Calculations on Ni on the Au site in NaAuO₂ (space group Cmcm, #63) (1 out of 8) with r2SCAN+rVV10 yield a total magnetization of the cell of 1 μB and a maximum local spin moment of 0.672 μB.

Calculations on Zr₂PdAu (space group P4/mmm, #123) with GAM yield a N(E) within ~0.2 eV of EF of 1.101 states/eV per atom, an average electron speed at the Fermi level of 4.657 10⁵ m/s, a ħω_p (directional average) of 6.142 eV, an intraband plasma energy for polarisation parallel to the basal plane of 6.336 eV, a c-axis Drude plasma frequency of 5.736 eV and a bulk resistivity × MFP, directional mean of 6.895 10⁻¹⁶ Ω m².

Calculations on wurtzite GaSb (at T = 600 K) with r2SCAN+rVV10 yield a lattice thermal conductivity κL in the a direction of 13 W m⁻¹ K⁻¹, a lattice contribution to the b-axis thermal conductivity of 13 W m⁻¹ K⁻¹ and a c-axis lattice thermal conductivity of 11 W m⁻¹ K⁻¹.

Experimentally, CuCrO2 (R-3m) has a smallest direct gap of 3.24 eV (powder, 295 K, diffuse reflectance). With r2SCAN+U, we obtain for CuCrO₂ (space group R3̄m, #166) a calculated direct band gap of 2.26 eV.

With r2SCAN+rVV10, we obtain for C₄H₈CdCl₂N₈ (space group P2₁/c, #14) an average volume of cadmium atoms by Bader partitioning of 15.2 Å3, an average volume of carbon atoms by Bader partitioning of 5.5 Å3, an average volume of nitrogen atoms by Bader partitioning of 16.8 Å3, an average volume of hydrogen atoms by Bader partitioning of 3.1 Å3 and an average volume of chlorine atoms by Bader partitioning of 31.4 Å3.

Calculations on Sc₂S₃(001) with a ZrSi₂(021) overlayer with r2SCAN+rVV10 (remark: this method failed a lab check: work of separation) yield an ideal work of separation (W_sep) of 0.770 J m⁻².

Calculations on Zr₅Co₄Cu (space group P4/mmm, #123) with WC yield a N(E) within ~0.2 eV of EF of 1.128 states/eV per atom.

With DFT-r2SCAN, we obtain for Rb₂SnO₂ (space group P2₁2₁2₁, #19) (at T = 300 K) a 50% thermal conductivity accumulation frequency of 28 cm^-1 and a 90% thermal conductivity accumulation frequency of 237 cm^-1.

With HISS, we obtain for Cu₂TiN₂ (space group P3̄m1, #164) a cell volume per atom of 10.1 Å^3/atom.

With r2SCAN+SOC, we obtain for Mg(NH3)2Br2 (space group Pnma) a r²SCAN energy gap with spin-orbit interaction of 4.88 eV.

With DFT-r2SCAN, we obtain for Mg₂ScCr₃Se₈ (space group R3̄m, #166) (at T = 600 K) a lattice heat conductivity of 4.4 W m⁻¹ K⁻¹, a phonon thermal conductivity of the isotopically pure crystal of 4.5 W m⁻¹ K⁻¹, a lattice thermal conductivity including grain-boundary scattering (100 nm grains) of 2.7 W m⁻¹ K⁻¹, a phononic thermal diffusivity of 2.5 mm²/s, a CV/V of 1.79 MJ/(m³ K) and a heat-capacity-weighted anharmonic phonon linewidth as a percentage of frequency of 1.8.

With r2SCAN+rVV10 with HSE06 band edges, we obtain for cubic ZnS(110) with an YScO₃(100) overlayer a hole barrier from YScO₃ into ZnS of -1.56 eV and an electron barrier from ZnS into YScO₃ of 1.34 eV.

With DFT-r2SCAN, we obtain for RuPtAl₂ (space group P4/mmm, #123) a DOS at the Fermi level (SOC included) of 0.14 per eV per atom and a cohesive energy including spin-orbit coupling of 5.60 eV/atom.

With DFT-r2SCAN, we obtain for CuTa₂O₆ (space group P1̄, #2) (at T = 600 K) an a-axis lattice thermal conductivity of a single 100 nm grain of 4.7 W m⁻¹ K⁻¹, a phonon thermal conductivity in the b direction inside one 100 nm grain of 4.0 W m⁻¹ K⁻¹ and an intragranular κ_lat along the c axis (grain size 100 nm) of 3.6 W m⁻¹ K⁻¹.

Calculations on MoMnGe (space group I4/mmm, #139) with DFT-r2SCAN yield an average volume of molybdenum atoms by Bader partitioning of 16.1 Å3, an average volume of manganese atoms by Bader partitioning of 11.2 Å3 and an average volume of germanium atoms by Bader partitioning of 16.6 Å3.

Calculations on ZrTi₂ZnC (space group P4/mmm, #123) with DFT-r2SCAN yield a per-atom electron population of the occupied C(2p) states of 3.4 and a centroid of the occupied C 2p PDOS (EF = 0) of -3.61 eV.